ordered ScSe0.75S0.25 (space group Cmmm, #65) was studied in r2SCAN+rVV10, where its net magnetic moment μ equals 0.00 μ_B/atom.
scheelite-type HfGeO4 (+2.4% biaxial strain in the (110) plane) was studied in r2SCAN+rVV10, where its atomic volume equals 10.5 Å^3/atom. Measurements on unstrained HfGeO4 (I41/a) find a volume of 10.34 Å³/atom (diffraction).
CuAuSeS3 (space group P21/m, #11) was studied in r²SCAN, where its calculated direct band gap with SOC equals 1.00 eV.
tetragonal CaCrO4 (101) grown on cubic GaAs (110) was studied in r2SCAN+rVV10 with HSE06 band edges, where its VBO (CaCrO4 − GaAs) equals -3.37 eV and its CBO (CaCrO4 − GaAs) equals -1.12 eV.
K2PbTh2Te6 (space group C2/m, #12) was studied in r2SCAN+rVV10, where its Th 5f orbital occupancy per atom equals 0.6, its normalized first moment of the occupied Th 5f projected density of states about the VBM equals -0.72 eV, its Te 5s orbital occupancy per atom equals 1.7, its normalized first moment of the occupied Te 5s projected density of states about the VBM equals -9.80 eV, its Te 5p orbital occupancy per atom equals 4.6 and its normalized first moment of the occupied Te 5p projected density of states about the VBM equals -1.31 eV.
Within r²SCAN, Ni5GaAl2 (space group Cmmm) is found to have a free-carrier plasma frequency of 3.99 eV, a Fermi velocity v_F (rms) of 3.80 ×10⁵ m/s, a bulk resistivity × electron mean free path of 13.0 ×10⁻¹⁶ Ω m², a plasma frequency along the direction where it is lowest of 3.63 eV, a largest principal value of ω_p of 4.41 eV and a resistivity–mean free path product along the best axis of 10.9 ×10⁻¹⁶ Ω m².
Within r²SCAN, CuInZrS3 (space group Cmcm, #63) is found to have a modulus of elasticity in shear of 23.8 GPa, an elastic modulus of 60.1 GPa, a Poisson's ratio (μ) of 0.26, a mass density of 4.79 g cm⁻³, a bulk modulus under hydrostatic loading of 39.4 GPa and an elastic anisotropy index Aᵁ of 3.3.
Within PBEsol+DMFT, a Nb_Zn center (site 2 of 2) in 4H-ZnS (space group P63mc, #186) (1 in 16) is found to have a largest screened d-shell local moment in the paramagnetic phase of 2.475 μB and a max. instantaneous d moment of 2.717 μB.
C16H14CuIN2S3 (space group P-1, #2) was studied in r2SCAN+rVV10 with HSE06 band edges (remark: only lower bounds), where its E_C − E_F at the n-type dopability limit equals 1.18 eV.
Within HISS, Ti2SiN (space group R-3m, #166) is found to have an atomic volume of 12.2 Å^3/atom.
Within r2SCAN+rVV10, C7H4Cl2N4 (space group P21/c, #14) is found to have a formation energy relative to the convex hull of 359 meV/atom, a crystal binding energy relative to isolated atoms of 4.93 eV/atom and a mass density of 1.77 g cm⁻³.
the (101) SrAu2Al surface (space group Pnma, #62) (outermost layer Au, subsurface Sr and Au) was studied in r²SCAN, where its surface energy per unit area equals 0.94 J m-2.
WTeCl9 (space group P-1, #2) was studied in r2SCAN+U+rVV10, where its formation energy relative to the convex hull equals 6 meV/atom and its mass density equals 3.55 g cm⁻³.
Co 2p core-level photoemission in CoGa3 (space group P42/mnm, #136) (reference: CoTe2, in space group 164) was studied in r²SCAN, where its E_B referred to the Fermi level equals 778.52 eV, its core-level binding energy shift equals 0.46 eV, its initial-state core-level shift equals 0.53 eV and its relaxation contribution to the binding energy shift equals -0.06 eV.
Fe2P2O7 (space group P-1, #2) was studied in r2SCAN+U, where its formation energy relative to the convex hull equals 0.0 meV/atom and its mass density equals 3.85 g cm⁻³.
Fe7Rh4Ga (space group P-3m1, #164) (double counting: fixed, bands: pbesol, kelvin: 600) was studied in PBEsol+DMFT at 600 K with a fixed double counting, where its spectral weight on magnetic ions normalised to the total at the poorer edge of the DMFT energy gap, assigned 0 if there is no gap or a broad band sets it equals 0.00 % and its average long-lived magnetic moment of the Fe atoms from DMFT equals 2.44 μB.
the (100) V4Zn5 surface (space group I4/mmm, #139) was studied in r²SCAN, where its surface energy per unit area equals 1.79 J m-2.
Within r²SCAN, Li2HgO2 (space group I4/mmm, #139) is found to have a minimum lithium–oxygen bond distance d_min of 1.93 Å and a minimum mercury–oxygen bond distance d_min of 1.98 Å.
V3Co2Pt (space group P4/mmm, #123) (on the lattice of V3Rh2Pt) was studied in GGA-PBEsol, where its density of states within about 0.2 eV of the Fermi energy equals 1.218 states/eV per atom, its G_Hill equals 77.39 GPa, its modulus of elasticity (Hill average) equals 200.1 GPa, its c11 equals 315.8 GPa, its c12 equals 72.40 GPa and its c13 equals 99.50 GPa.
Within r²SCAN, CaSc5Se6 (space group C2/m, #12) is found to have a zz component of the Ca electric-field-gradient tensor in its principal axis system of -0.20 ×10²¹ V/m², an electric field gradient asymmetry η at the calcium nucleus of 0.06, a magnitude of C_Q(Ca) of 0.198 MHz and a maximum calcium nuclear quadrupole resonance (NQR) frequency of 0.043 MHz.
Ca8Pt2Cu (space group Cm, #8) was studied in r²SCAN, where its electronic density of states N(E_F) with SO coupling equals 0.70 per eV per atom and its atomization energy per atom with SOC equals 3.20 eV/atom.
La3Au4Al4 (space group Immm, #71) was studied in r²SCAN, where its density of states at the Fermi level equals 0.64 per eV per atom.
Cu3FeGaRh3O9 (space group P3m1, #156) was studied in r2SCAN+U, where its atomic volume equals 11.4 Å^3/atom.
Within r2SCAN+rVV10, C38H8F20Mo2N2O8 (space group P-1) is found to have a zz component of the N electric-field-gradient tensor in its principal axis system of -8.23 ×10²¹ V/m², an electric field gradient asymmetry η at the nitrogen nucleus of 0.28, a magnitude of C_Q(N) of 4.07 MHz, a maximum nitrogen nuclear quadrupole resonance (NQR) frequency of 3.33 MHz, a zz component of the Mo electric-field-gradient tensor in its principal axis system of 4.61 ×10²¹ V/m² and an electric field gradient asymmetry η at the molybdenum nucleus of 0.35.